DFT results

PET-OMAD-S (machine-learned potential) predicts that Au₂RbCs (#123) has a bulk modulus of 16 GPa. r2SCAN gives Ti₃B₂ (#127) a mean Bader charge (Ti) of 1.08 e and a mean Bader charge (B) of -1.62 e. r2SCAN+rVV10 gives RbGeBr₃ (#33) a distance to the next valence band of 0.57 eV. r2SCAN predicts that Ru₂Mg₂BaO₇ (#139) has a calculated band gap of 0.00 eV. HSE06 predicts that V8MoWAl2 (I4/mmm) has an energy of formation of -0.16 eV/atom. HSE06 predicts that RuCoLaGe₂ (#119) has a calculated band gap of 0.00 eV. r2SCAN+rVV10 gives Ca6RhBi2 (P-62m) a volume of 30.0 Å³/atom. r2SCAN gives Pd8AsP2 (C2/m) a field gradient Vzz (As) of 7.54 ×10²¹ V/m², a field gradient's asymmetry (As) of 0.11, a quadrupole coupling size (As) of 56.7 MHz, a highest NQR line (As) of 28.4 MHz, a field gradient Vzz (P) of 2.43 ×10²¹ V/m² and a field gradient's asymmetry (P) of 0.33. r2SCAN predicts that BeCrCm₃S₇ (#173) has an energy above hull of 32 meV/atom, a cohesive energy of 5.09 eV/atom, a density of 6.84 g/cm³, a net moment of 0.00 μB per formula unit and a formation energy with spin-orbit coupling of -1.794 eV/atom. HSE06+D3 predicts that Al₂Mg₂S₂Se₃ (#164) (-3% strain applied along the [11̄00] axis) has a lowest optical phonon at the zone centre (negative if imaginary) of 35.55 cm⁻¹. r2SCAN+rVV10 predicts that Co₂Sc₃Ge₃ (#63) has a volume of 16.3 Å³/atom. As measured, Co2Sc3Ge3 (Cmcm) has a volume of 16.76 Å³/atom (diffraction). DD-RSH-CAM predicts that a Pr-for-K substitution in KBOF₂ (#14) (4e site (0.35, 0.72, 0.85)) (remark: further charges may be stable; 4f levels left out) has a transition level above valence band (+2/+1) of 7.71 eV, a transition level below conduction band (+2/+1) of 4.33 eV, a transition level above valence band (+1/0) of 9.64 eV and a transition level below conduction band (+1/0) of 2.41 eV. r2SCAN+rVV10 gives MnS (#166) a hole mass (harmonic mean over directions) of 0.353 m_e and a largest spin moment on one atom of 4.331 μB. In experiments on MnS (α, Fm-3m), the ordered moment is 5 μB (for Mn, 4.2 K). r2SCAN + SOC gives delafossite InCuO₂ (#166) (remark: The undoped crystal's own electrons and holes change the coefficient by 10 μV/K or more up to 10¹⁹ per cm³ at 600 K and up to 10²⁰ at 900 K, and the second set's often at heavier doping and lower temperature too. Those values, of which some even have their sign reversed, hang on the gap, and on giving electrons and holes the same relaxation time. r2SCAN usually makes a gap too narrow. HSE06 gives these bands a gap of 1.68 eV) a undoped Seebeck coefficient with scattering by density of states (600 K) of -526 μV/K and a undoped Seebeck coefficient with scattering by density of states (900 K) of -351 μV/K. r2SCAN+rVV10 gives C₅H₅Br₂N (#29) an electron density of states mass of 6.9 m_e, an effective density of conduction states at 300 K of 4.5e+20 per cm³, a distance to the next conduction band of 0.00 eV, a hole mass of 4.5 m_e, a hole density of states mass of 7.7 m_e and an effective density of valence states at 300 K of 5.4e+20 per cm³. r2SCAN gives Mn₆Ba₂Li₂P₄OSe₂ (#139) a density of 4.60 g/cm³, an energy above competing phases of 98 meV/atom and a cohesive energy of 4.01 eV/atom.